CNa$_{2}$O$_{3}$ (C2) by DFT-r2SCAN => volume per atom 11.3 Å3/atom; vs expt.: CNa2O3 (C2/m): volume 11.56 Å³/atom (295 K, diffraction)
Co$_{5}$F$_{12}$ (P2/m) by r2SCAN+U => crystallographic density D$_{x}$ 4.12 g/cm³
CuNiO$_{2}$ (I4$_{1}$/amd) by r2SCAN+U => crystallographic density D$_{x}$ 6.93 g/cm³, E$_{compound}$ − E$_{competing}$ phases 112 meV/atom, DOS(E$_{F}$) 0.22 per eV per atom
Co$_{2}$Mn$_{4}$Si$_{3}$ (Amm2) by DFT-r2SCAN => crystallographic density D$_{x}$ 6.42 g/cm³, E$_{compound}$ − E$_{competing}$ phases 35 meV/atom, atomization energy per atom 4.44 eV/atom, DOS(E$_{F}$) 0.41 per eV per atom
tistarite (O$_{3}$Ti$_{2}$), double counting: fixed, kelvin: 600 by PBEsol+DMFT at 600 K with a fixed double counting, paramagnetic => E$_{g}$ (DMFT, paramagnetic) 0.0 eV, DMFT mass enhancement 1/Z 1.4, Sommerfeld coefficient γ per formula unit from DMFT 6.8 mJ/(mol K²), largest PM-state long-lived site magnetic moment along one axis calculated with DMFT 0.2 μB, maximum instantaneous local moment along a single axis (DMFT) 1.35 μB; vs expt.: O3Ti2 (α, R-3c): band gap 0.1 eV (approximate value)
AuHfRbTe$_{3}$ (P-1) by r2SCAN+rVV10 => modulus of elasticity in shear 16 GPa, Young's modulus of elasticity 39 GPa
layered LiO$_{2}$Rh (R-3m) by DFT (LDA) => calculated E$_{g}$ 1.33 eV
RhCuZn2 (I4/mmm) by DFT-r2SCAN => calculated E$_{g}$ 0.00 eV
EuGePt (P2$_{1}$3) by DFT-r2SCAN => crystallographic density D$_{x}$ 9.99 g/cm³, E$_{compound}$ − E$_{competing}$ phases -71 meV/atom, atomization energy per atom 4.93 eV/atom, DOS(E$_{F}$) 0.46 per eV per atom
C$_{2}$Si$_{2}$U$_{3}$ (I4/mmm) by DFT-r2SCAN => negative of the reaction energy with ice 3.44 eV per molecule
FNbO$_{2}$ (P4/mmm) by r2SCAN, of the electrons alone => refractive index anisotropy (Δn) 0.788, refraction index 2.222
BaC$_{4}$O$_{4}$ (C2/m) by DFT-r2SCAN => crystallographic density D$_{x}$ 3.17 g/cm³, E$_{compound}$ − E$_{competing}$ phases 337 meV/atom, atomization energy per atom 6.13 eV/atom
GeMgN$_{2}$ (P3m1), ε$_{biax}$ = -1.5% in the (0001) plane by PBE+D3 => volume per atom 11.9 Å3/atom
vulcanite CuTe (Pmmn) by DFT-r2SCAN => crystallographic density D$_{x}$ 6.57 g/cm³, atomization energy per atom 3.16 eV/atom, DOS(E$_{F}$) 0.35 per eV per atom; vs expt.: density 7.1 g/cm³ (vulcanite, calculated from unit cell, X-ray), cohesive energy 578 kJ/mol, or 3 eV per atom (heats of formation)
Fe$_{3}$Ni$_{9}$P$_{7}$Zr$_{2}$ (P-6), double counting: fixed, kelvin: 600 by PBEsol+DMFT at 600 K with a fixed double counting => magnetic-ion share of the DMFT DOS at the gap edge where that share is smaller (0 if gapless or if a wide band sets the gap) 0.0 %
Cl$_{5}$CsLi$_{4}$ (P-4m2) by DFT-HSE06 => calculated minimum vertical gap between the valence and conduction bands 6.99 eV
half-Heusler NiSnTi, under 7.5 GPa by GW (G0W0 from PBE) => calculated minimum direct band gap 1.721 eV
Be2B2O5 (Aea2) by DFT-r2SCAN => crystallographic density D$_{x}$ 3.06 g/cm³, atomization energy per atom 6.49 eV/atom
Fe$_{2}$O$_{7}$V$_{2}$ (P-1) by r2SCAN+U => magnetization M 0.00 μB/atom
rhombohedral GeBiSbTe₄ (R3m), +2.4% strain applied along the [11̄00] axis by rev-vdW-DF2 => strain energy per atom 2.751 meV/atom, uniaxial stress (+ tensile, − compressive) 1.171 GPa
cubic perovskite RbMgF3 (Pm-3m) by DFT-PBEsol => enthalpy of formation -3.26 eV/atom
Cd$_{2}$HgTe$_{3}$ (P3m1) by DFT-r2SCAN => a-axis length 4.645 angstrom, unit-cell parameter c 11.35 angstrom, crystallographic density D$_{x}$ 6.326 g/cm³, mean nearest-neighbour distance 2.841 angstrom, distance from mercury to the closest atom in its first coordination shell 2.846 angstrom, longest center-to-vertex distance in the Hg coordination polyhedron 2.847 angstrom
AlFeNi$_{2}$ (I4/mmm) by DFT-r2SCAN => crystallographic density D$_{x}$ 7.16 g/cm³, E$_{compound}$ − E$_{competing}$ phases 48 meV/atom, atomization energy per atom 4.74 eV/atom, DOS(E$_{F}$) 1.02 per eV per atom
InLuN$_{3}$Sc (I4mm) by DFT (LDA) => calculated minimum direct band gap 0.350 eV
AuRbTe (Pmma) by r2SCAN, of the electrons alone, at long wavelengths => refractive index anisotropy (Δn) 1.074, refraction index 2.488
O$_{2}$Ti(B) (C2/m) by GFN1-xTB (tight binding) => volume per atom 10.6 Å3/atom; vs expt.: TiO2 (P42/mnm): volume 10.39 Å³/atom (300 K, diffraction)
Cr$_{2}$PV (I-4) by DFT-PBE => volume per atom 12.1 Å3/atom
Ba$_{2}$HfO$_{6}$Sn (Fm-3m) by DFT-HSE06 => calculated E$_{g}$ 5.83 eV
Li$_{2}$MoO$_{4}$Zr (P-6m2), ε$_{biax}$ = +3% in the (0001) plane by rVV10 => electronic DOS in a window of about ±0.2 eV centered on the Fermi energy 0.630 states/eV per atom
H$_{3}$V$_{2}$Zr (Cc) by DFT-r2SCAN => wavenumber of the softest optical phonon 140 cm-1, maximum zone-center phonon frequency without the nonanalytic correction 1511 cm-1, frequency of H vibrating in phase with its periodic images 1290 cm-1
IMnO$_{6}$Rb (P312) by DFT-r2SCAN => crystallographic density D$_{x}$ 4.29 g/cm³, E$_{compound}$ − E$_{competing}$ phases -9 meV/atom, atomization energy per atom 3.72 eV/atom
AgNiF4 (P21/c) by a test of r2SCAN's magnetic order (no splitting calculated) => average altermagnetic spin splitting (HSE06) 0.000 eV